Calculations on n = 3 Ruddlesden-Popper Pb3Ba4O10 with r2SCAN meta-GGA yield a V/N of 17 Å³/atom.

With r2SCAN meta-GGA, we obtain for Cr2LaKO8 (P21/c, No. 14) an electron density-of-states effective mass of 12 mₑ, a Nc at 300 K of 1e+21 per cm³, a spacing of the two lowest CBs of 0.00 eV, an effective mass of a hole (m*h) of 12 mₑ, a density-of-states mass md* for holes of 14 mₑ and a hole effective density of states (Nv) at 300 K of 1.3e+21 per cm³.

With r2SCAN+rVV10, we obtain for PbO (I4/m, No. 87) (strained +2.4% in shear between [100] and [001]) an average nearest-neighbor distance of 2.222 Å, a d_min(O–first shell) of 2.221 Å and a largest O–ligand distance in the first coordination shell of 2.233 Å.

Calculations on CaAgZn4 (F-43m) with r2SCAN meta-GGA yield an occupation n_4d per Ag atom of 9.9, a centroid of the occupied Ag 4d PDOS (EF = 0) of -5.22 eV, an occupation n_3d per Zn atom of 10 and a centroid of the occupied Zn 3d PDOS (EF = 0) of -7.97 eV.

With r2SCAN meta-GGA, we obtain for Al2SrBaGe2 (P-3m1, No. 164) an electron-phonon coupling parameter λep of 1.33, a relative contribution of the three lowest phonon branches to λ of 69 %, a superconducting critical temperature Tc of 8.0 K, an anisotropic Tc of 8.2 K, a McMillan Tc of 7.9 K and a Tc^AD of 8.7 K.

Calculations on the fluorine vacancy (VF) in SnBaF6 (R-3, No. 148) with r2SCAN with HSE06 band edges yield a ZPL for capture of a valence-band hole (initial charge state 0) of 5.30 eV, a relaxation energy for hole capture in charge state 0 of 2.28 eV, an average phonon energy ⟨ħω⟩ for hole trapping at a defect of charge 0 of 40 meV, a lower bound on the Huang–Rhys factor S for hole capture in charge state 0 of 56.9, a crossing-point barrier for nonradiative multiphonon hole capture by the center in charge state 0 of 1.00 eV and an emission peak energy for radiative hole capture in charge state 0 of 3.02 eV.

With r2SCAN+rVV10, we obtain for C15H17BrO3S (P-1, No. 2) a magnitude of the Br quadrupole coupling constant of 548 MHz and a highest Br NQR frequency of 274 MHz.

Calculations on a phosphorus antisite on the boron site (PB) in zinc-blende BP with r2SCAN with HSE06 band edges (remark: further charges may be stable) yield a charge-state transition level (1+/2+) referenced to the VBM of 1.10 eV, a charge-state transition level (1+/2+) under the CBM of 0.86 eV, a charge-state transition level (0/1+) referenced to the VBM of 1.88 eV and a charge-state transition level (0/1+) under the CBM of 0.09 eV.

With r2SCAN meta-GGA, we obtain for Sc2GeAs (R-3m, No. 166) an orbital-resolved DOS at EF for Sc 3d (eV⁻¹ per Sc atom) of 0.42, an orbital-resolved DOS at EF for Ge 4s (eV⁻¹ per Ge atom) of 0.005, an orbital-resolved DOS at EF for Ge 4p (eV⁻¹ per Ge atom) of 0.73, an orbital-resolved DOS at EF for As 4s (eV⁻¹ per As atom) of 0.004 and an orbital-resolved DOS at EF for As 4p (eV⁻¹ per As atom) of 0.085.

Calculations on cubic LuNiSb (110) on orthorhombic MgB7 (011) with r2SCAN+rVV10 with HSE06 band edges yield a valence-band edge of LuNiSb above that of MgB7 of 0.92 eV and a conduction-band edge of LuNiSb above that of MgB7 of -0.89 eV.

Calculations on PtTeSe (P3m1) with r2SCAN+rVV10 yield an ε2^inter(0.5 eV) of 13, an ε2^inter(0.75 eV) of 25, an ε2^inter(1 eV) of 42, an ε2^inter(1.25 eV) of 41, an ε2^inter(1.5 eV) of 28 and an ε2^inter(2 eV) of 27.

Measurements on BiSbTe3 (R-3m) find a thermal conductivity of 1 W/(m K) (lattice part, p-type). With Boltzmann equation in r2SCAN+rVV10, we obtain for BiSbTe3 (P2/m, No. 10) a Wigner coherence term as a fraction of the total lattice thermal conductivity at 300 K (r2SCAN, Boltzmann transport) of 10.00 %, a max/min LTC anisotropy at 300 K (DFT-r2SCAN + BTE) of 3.59, a lattice contribution to the thermal conductivity along the least conducting axis at 300 K, calculated by solving the BTE with the r²SCAN functional of 0.52 W/mK, a ⟨Γ/ω⟩ (phonon BTE, r2SCAN, 300 K) of 2.90 % and an isotropic average of the lattice thermal conductivity tensor at 300 K (Boltzmann transport, r2SCAN meta-GGA) of 1.39 W/mK.

Calculations on Ac2SiO7C (P-1, No. 2) with r2SCAN meta-GGA yield an occupation n_6d per Ac atom of 1.0, an occupied Ac 6d band centre relative to the VBM of -3.06 eV, an occupation n_5f per Ac atom of 0.4, an occupied Ac 5f band centre relative to the VBM of -2.46 eV, an occupation n_3p per Si atom of 0.9 and an occupied Si 3p band centre relative to the VBM of -3.69 eV.

With r2SCAN meta-GGA, we obtain for Zr5AgSn3 (P63/mcm) an occupation n_4d per Zr atom of 3.1, a centroid of the occupied Zr 4d PDOS (EF = 0) of -1.67 eV, an occupation n_4d per Ag atom of 9.7, a centroid of the occupied Ag 4d PDOS (EF = 0) of -5.40 eV, an occupation n_5s per Sn atom of 1.3 and a centroid of the occupied Sn 5s PDOS (EF = 0) of -7.85 eV.

Experimentally, AlTi2N (MAX phase, P63/mmc) has a resistivity of 35.002 μΩ cm (polycrystal, conductivity of a pellet). Experimentally, AlTi2N (P63/mmc) has a resistivity of 39 μΩ cm (295 K). With DFT (PBEsol), we obtain for AlTi2N (R-3m, No. 166) a basal-plane ρe-ph at 300 K of 21.60 μΩ·cm, a phonon resistivity ρph parallel to c at T = 300 K of 20.78 μΩ·cm, an electron-phonon mass enhancement parameter λ of 0.288 and an electron mean free path (EMFP) at 300 K of 8.590 nm.

Calculations on chalcopyrite SnMgSb2 (wavelength: 850, thickness: 1000, diameter: 20, bias: 1, gap: HSE06, bands: hse06) with AMSET (on HSE06's bands) yield an electron mobility in the photodiode of 4241.3 cm²/Vs and a μp in the photodiode of 324.0 cm²/Vs.

Calculations on Cs3Cu8Se6 (C2/m) with r2SCAN meta-GGA yield a bulk modulus B0 of 38 GPa.

With EAM (force field), we obtain for Ag4Mo (I4/m, No. 87) an elastic modulus C44 of 50.27 GPa, a Poisson's ratio (Voigt–Reuss–Hill average) of 0.357, a polycrystalline longitudinal sound velocity of 3.804 km s⁻¹, a vt (polycrystal) of 1.795 km s⁻¹ and a Debye temperature (elastic) of 233.0 K.

With r2SCAN+rVV10 shifted to the HSE06 gap, we obtain for Zr3TiSe8 (R-3m) a n∞ of 3.43, a high-frequency dielectric constant ε∞ of 11.8, a refractive index n (λ = 589 nm) of 5.01, a static electronic birefringence of 0.825, a birefringence at 589 nm of 1.909 and a direct optical absorption onset E_onset at 1 μm⁻¹ of 1.05 eV.

With r2SCAN+rVV10, we obtain for InMg2AgTe4 (I-42m, No. 121) an electron density-of-states effective mass of 0.17 mₑ, a Nc at 300 K of 1.7e+18 per cm³, a spacing of the two lowest CBs of 1.03 eV, an effective mass of a hole (m*h) of 0.77 mₑ, a density-of-states mass md* for holes of 2.5 mₑ and a hole effective density of states (Nv) at 300 K of 1e+20 per cm³.

In experiments on GaAs (F-43m), the defect level above the valence band is 35 meV (for Cd, shallow acceptor). In experiments on GaAs (zincblende, F-43m), the defect level above the valence band is 0.0347 eV (for Cd, acceptor). Calculations on Cd on Ga's site in zinc-blende GaAs (F-43m) with r2SCAN with HSE06 band edges yield a charge-state transition level (1-/0) referenced to the VBM of 0.03 eV and a charge-state transition level (1-/0) under the CBM of 1.32 eV.

With MACE-MPA-0 (machine-learned potential), we obtain for Ag2Ca (Imma, No. 74) (+1.5% biaxial strain parallel to (010)) an energy relative to the unstrained structure of 3.172 meV/atom and an avg. in-plane stress (+ = tension) of 1.381 GPa.

With r2SCAN with HSE06 band edges, we obtain for an oxygen-on-phosphorus substitution (OP) in Na2Ge3P3 (C2/m, No. 12) (lattice site 4i, frac. coords [0.25, 0, 0.8]) a charge-state transition level (1-/1+) referenced to the VBM of 1.06 eV and a charge-state transition level (1-/1+) under the CBM of 0.66 eV.

Calculations on ZrGaAuO4 (P-1, No. 2) with r2SCAN meta-GGA yield a density of 7.34 g/cm³ and a cohesive energy of the solid of 5.56 eV/atom.